Calculated properties

| Compound | Space group | Functional | Remark | Result | experimental value |
|---|---|---|---|---|---|
| monoclinic Cu$_{2}$Ge$_{3}$O$_{8}$ | C2/m | r²SCAN+U+rVV10 | - | largest atom-resolved magnetic moment 0.72 μ_B; saturation magnetization 0.00 T; lowest energy among non-FM spin configurations, referenced to FM -6 meV per magnetic atom | - |
| Rb6Cu2Pd7S12 | P2/m | r²SCAN+rVV10 | - | largest atom-resolved magnetic moment 0.36 μ_B; saturation magnetization 0.00 T; lowest energy among non-FM spin configurations, referenced to FM -14 meV per magnetic atom | - |
| orthorhombic ZrFeSn$_{2}$ | Pbam | DFT (r2SCAN) | - | largest atom-resolved magnetic moment 2.77 μ_B; saturation magnetization 0.00 T; magnitude of the spin polarisation of the Fermi-level density of states 0.00 %; lowest energy among non-FM spin configurations, referenced to FM -24 meV per magnetic atom | - |
| monoclinic Ba$_{2}$CaMnSe$_{4}$ | P2/m | DFT (r2SCAN) | - | largest atom-resolved magnetic moment 4.60 μ_B; saturation magnetization 0.00 T; lowest energy among non-FM spin configurations, referenced to FM -1 meV per magnetic atom | - |
| monoclinic V$_{8}$Mn$_{2}$Fe | C2/m | DFT (r2SCAN) | - | largest atom-resolved magnetic moment 2.05 μ_B; saturation magnetization 0.01 T; magnitude of the spin polarisation of the Fermi-level density of states 26 % | - |
| ScCoNi4 | F-43m | DFT (r2SCAN) | - | largest atom-resolved magnetic moment 1.89 μ_B; saturation magnetization 0.52 T; magnitude of the spin polarisation of the Fermi-level density of states 72 %; lowest energy among non-FM spin configurations, referenced to FM 88 meV per magnetic atom | - |
| orthorhombic MnFeB$_{2}$ | Pmmn | DFT-PBEsol | the magnetic order is undecided | largest atom-resolved magnetic moment 1.44 μ_B; saturation magnetization 1.00 T; magnitude of the spin polarisation of the Fermi-level density of states 32 %; lowest energy among non-FM spin configurations, referenced to FM 2 meV per magnetic atom | MnFeB2 (alloy, Pnma): saturation moment per atom = 0.6816 μB (magnetometry) |
| triclinic Ca$_{7}$BiZr$_{8}$(BO$_{3}$)$_{16}$ | P$\bar{1}$ | PBE0 | the magnetic order is undecided | largest atom-resolved magnetic moment 0.21 μ_B; saturation magnetization 0.01 T | - |